Simulation summary

monoclinic BiHgSb in C2/m, monoclinic; r2SCAN+rVV10; volume 30.3 Å³/atom
monoclinic ScLiAs₂O₇ in C2, monoclinic; r²SCAN; quadrupole coupling size (Sc) 9.19 MHz; highest NQR line (Sc) 1.93 MHz; field gradient Vzz (As) 12.7 ×10²¹ V/m²; field gradient's asymmetry (As) 0.14; quadrupole coupling size (As) 95.3 MHz; highest NQR line (As) 47.8 MHz
trigonal Er₂CaS₃ in P3̄m1, trigonal; PET-OMat-S (machine-learned potential); elastic constant C44 65.93 GPa; Poisson's ratio (Hill average) 0.276; longitudinal speed of sound in a polycrystal 4.718 km/s; transverse speed of sound in a polycrystal 2.626 km/s; elastic Debye temperature 314.6 K
tetragonal Fe₂UP₂ in I4/mmm, tetragonal; r²SCAN; interband ε2 (0.5 eV) 26; interband ε2 (0.75 eV) 29; interband ε2 (1 eV) 27; interband ε2 (1.25 eV) 30; interband ε2 (1.5 eV) 26; interband ε2 (2 eV) 19
cubic SiB₆ in Pm3̄m, cubic; BEEF-vdW (remark: from a calculation that gave no moduli); elastic constant C11 399 GPa; elastic constant C12 21.1 GPa; elastic constant C13 21.1 GPa; elastic constant C33 399 GPa; elastic constant C44 -10.2 GPa; elastic constant C66 -10.2 GPa
KGe3As3 in Pnma; r2SCAN+rVV10; electrons per atom (filled shells, K 3p) 6.0; band centre from the valence band top (filled shells, K 3p) -14.84 eV; electrons per atom (filled shells, Ge 4s) 1.5; band centre from the valence band top (filled shells, Ge 4s) -8.50 eV; electrons per atom (filled shells, Ge 4p) 2.5; electrons per atom (filled shells, As 4s) 1.6
hexagonal MoSe₂ in P6̄m2, hexagonal, pressurized to 1 GPa; DD-PBE0; computed smallest direct gap 1.895 eV; vs experiment: MoSe2 (P63/mmc) at ambient pressure: smallest direct gap = 1.47 eV (single crystal, optical absorption)
Fm-3m MgO(100) on P63/mmc BN(0001); r2SCAN+rVV10; work of separation 0.39 J/m²; shortest distance across 3.00 Å; interface dipole 0.13 eV